First-principles data

In experiments on MgTa2O6 (P42/mnm), the bulk modulus is 205.8 GPa (powder, high-pressure synchrotron X-ray diffraction). When trirutile-type magnesium tantalate is calculated with DFT (r2SCAN), the incompressibility is 194 GPa.
We ran PBEsol+DMFT on Sc₂RuZn₂ [I4/mmm] and found that its highest long-lived on-site d-electron moment in the paramagnetic (PM) phase is 0.072 Bohr magnetons, its instantaneous d-shell moment (maximum over sites) is 1.437 Bohr magnetons and its mass enhancement m*/m is 1.031.
We ran DFT (r2SCAN) on AcRhH₆ [R3̄m] (-3% biaxial strain in the (0001) plane) and found that its lowest zone-center optical phonon frequency (negative if imaginary) is 94.96 cm^-1.
We ran DFT (r2SCAN) on Ti₂GeWN₆ [P2₁/m] and found that its mass per unit volume is 5.88 g/cc, its E_coh per atom is 5.96 eV atom⁻¹ and its Fermi-level density of states is 0.13 per eV per atom.
When Ca₂Cr(PO₄)₂·2H₂O [P1̄] is calculated with hybrid DFT (HSE06), the calculated smallest direct band-gap energy E_g,dir is 4.43 eV.
We ran r²SCAN+rVV10 on Ag2SbBr6 [Pnnm] and found that its ħω_p is 1.07 eV, its square root of the mean-square Fermi velocity is 1.20 ×10⁵ m/s, its ρλ is 54.8 ×10⁻¹⁶ Ω m², its ω_p,min is 0.87 eV, its maximum plasma frequency is 1.16 eV and its figure of merit ρλ along the optimal transport axis is 45.3 ×10⁻¹⁶ Ω m².
We ran DFT (LDA) on ordered Cd₀.₄Zn₀.₆S₀.₆Se₀.₄ [Imm2] (+2% biaxial strain in the (010) plane) and found that its calculated VBM–CBM gap is 0.87 eV.
We ran DFT (r2SCAN) on CaYIO6 [P-31c] and found that its Y 4d PDOS per atom integrated over occupied states is 1.1, its Y 4d-band center vs. VBM (occupied states) is -2.53 eV, its I 5p PDOS per atom integrated over occupied states is 1.4, its I 5p-band center vs. VBM (occupied states) is -5.73 eV, its O 2p PDOS per atom integrated over occupied states is 5.0 and its O 2p-band center vs. VBM (occupied states) is -1.94 eV.